crystal; space group; system; method; remark; result; experiment
Cu3CoSc4; No. 123; -; MACE-MPA-0 (machine-learned potential); -; "elastic constant C44 42.79 GPa; Poisson's ratio (Hill average) 0.287; longitudinal speed of sound in a polycrystal 5.199 km/s; transverse speed of sound in a polycrystal 2.840 km/s; elastic Debye temperature 368.4 K"; -
NbCu2AgSe4; No. 111; at T = 300 K; r2SCAN+rVV10; -; "lattice thermal conductivity within one 100 nm grain (a) 2.2 W/(m K); lattice thermal conductivity within one 100 nm grain (b) 2.2 W/(m K); lattice thermal conductivity within one 100 nm grain (c) 1.6 W/(m K)"; -
AlFe8 (2-1-13) surface; No. 148; -; r2SCAN meta-GGA; -; work function 4.77 eV; -
Ga7AuBa2; No. 99; -; r2SCAN meta-GGA; -; resistivity times mean free path along worst axis 45.2 ×10⁻¹⁶ Ω m²; -
MoTe2O7; P21/c; -; r2SCAN meta-GGA; -; volume 15.0 Å³ per atom; volume = 14.51 Å³/atom (diffraction)
Al2B3O8H; No. 62; -; r2SCAN meta-GGA; -; formation energy -2.69 eV per atom; -
LaYAsTe; R3m; -; r2SCAN+rVV10; -; states at the Fermi level 0.41 per eV per atom; -
non-crystalline Te–O (33.3 at.% Te and 66.7 at.% O); -; O vacancy, site-averaged; HSE06 hybrid DFT; "this method failed its lab check; a learned potential made the glass"; "transition level above valence band (+2/-2) 2.29 eV; transition level below conduction band (+2/-2) 1.64 eV"; -
Sn2InPt3Ce3; No. 38; -; r2SCAN meta-GGA; -; "field gradient Vzz (In) 4.38 ×10²¹ V/m²; quadrupole coupling size (In) 81.7 MHz; highest NQR line (In) 13.6 MHz; field gradient Vzz (Sn) 9.37 ×10²¹ V/m²; field gradient's asymmetry (Sn) 0.45"; -
InGa5B2Sb8; R3m; -3% uniaxial strain along [11-20]; DFT (PBEsol); -; lowest optical phonon at the zone centre (negative if imaginary) 21.98 cm⁻¹; -
RhMgAgCl6; No. 163; -; HSE06 hybrid DFT; -; "calculated least direct gap 3.08 eV; calculated band gap with spin-orbit coupling 2.98 eV"; -
Nb12O33Se; No. 5; -; r2SCAN meta-GGA; -; "electrons per atom (filled shells, Nb 4d) 2.5; band centre from the valence band top (filled shells, Nb 4d) -3.63 eV; electrons per atom (filled shells, Se 4p) 1.4; band centre from the valence band top (filled shells, Se 4p) -5.81 eV; electrons per atom (filled shells, O 2p) 4.8; band centre from the valence band top (filled shells, O 2p) -2.34 eV"; -
orthorhombic OsF6; -; -; HSE06 hybrid DFT; -; calculated band gap 1.66 eV; -
La2MgCo; C2/m; -; r2SCAN meta-GGA; -; volume 27.9 Å³ per atom; -
Nb4CoNi5Al2; Amm2; -; MACE-MPA-0 (machine-learned potential); -; formation energy -0.36 eV per atom; -
In4Sb3As; No. 221; -; PET-OMAD-S (machine-learned potential); -; bulk modulus 55 GPa; -
LuP0.5V0.5O4; No. 141; chemically disordered alloy; r2SCAN meta-GGA; -; formation energy -3.25 eV per atom; -
Au8Pd6Mg; No. 148; -; r2SCAN meta-GGA; -; "colour CIELAB (L*) 80; colour CIELAB (a*) 0.00; colour CIELAB (b*) 1; colour CIELAB (C*) 1"; -
GaZr2N; No. 166; -; r2SCAN meta-GGA; -; volume 16.1 Å³ per atom; -
Al2CoMn; No. 139; -; r2SCAN meta-GGA; -; calculated band gap 0.00 eV; -
interface between V3Ir and ZnO (10-10); -; -; r2SCAN meta-GGA; -; interface energy 1.13 J/m²; -
PuCuCs2I6; No. 12; -; r2SCAN+U; -; "nearest neighbours (Cu–I) 2.49 Å; nearest neighbours (Pu–I) 3.09 Å; nearest neighbours (Cs–I) 4.03 Å"; -
IrO5P; No. 15; -; r2SCAN meta-GGA; -; "resistivity times mean free path along worst axis 84.4 ×10⁻¹⁶ Ω m²; spin polarisation of current -19 %"; -
Bi2Sn2Po5; No. 164; -; r2SCAN+rVV10; -; "plasmonic quality −ε1/ε2 at 633 nm 0.75; sunlight absorbed by an opaque piece 23 %; daylight through a 10 nm film 10 %; width of hyperbolic range 0.00 eV; mean interband ε2 from 800 to 2500 nm 72"; -
Ta2Mn3O8; No. 88; -; DFT-LDA; -; spin moment of Mn 3.91 μB; -
Co3O4; Fd-3m; -; rev-vdW-DF2; -; bulk modulus 215 GPa; bulk modulus = 190.5 GPa (polycrystal, 295 K, resonant ultrasound spectroscopy)
clinopyroxene ZnSiO3; C2/c; -; DD-r2SCANH with spin-orbit coupling; -; calculated band gap 7.43 eV; -
Zn5Sc4Ca (110) surface; No. 123; thickness t = 9.5 Å; r2SCAN meta-GGA; -; "mean distance to the nearest neighbour 2.841 Å; distance between the film's outermost nuclei 8.128 Å; shortest distance between two atoms 2.718 Å"; -
Hg3K2F8; No. 12; -; r2SCAN meta-GGA; -; "energy above hull 33 meV/atom; cohesive energy 2.79 eV/atom; density 5.51 g/cm³; formation energy with spin-orbit coupling -2.000 eV/atom"; -
CsGeB3O7; No. 33; -; r2SCAN meta-GGA; -; "strongest infrared line 1217 cm-1; strongest infrared line's intensity 2379 km/mol; total infrared intensity 9204 km/mol; highest polar longitudinal frequency 1523 cm-1"; -
Ir7Hf4Ge6; No. 229; -; r2SCAN meta-GGA; -; "electrons per atom (filled shells, Hf 5d) 3.0; band centre from the Fermi level (filled shells, Hf 5d) -4.02 eV; electrons per atom (filled shells, Ir 5d) 8.0; band centre from the Fermi level (filled shells, Ir 5d) -4.02 eV; electrons per atom (filled shells, Ge 4s) 1.3; band centre from the Fermi level (filled shells, Ge 4s) -10.56 eV"; -
BeCd2O3; No. 36; substitutional Al on the Be site; HSE06 hybrid DFT; further charges may be stable; "transition level above valence band (+1/0) 2.12 eV; transition level below conduction band (+1/0) 0.03 eV"; -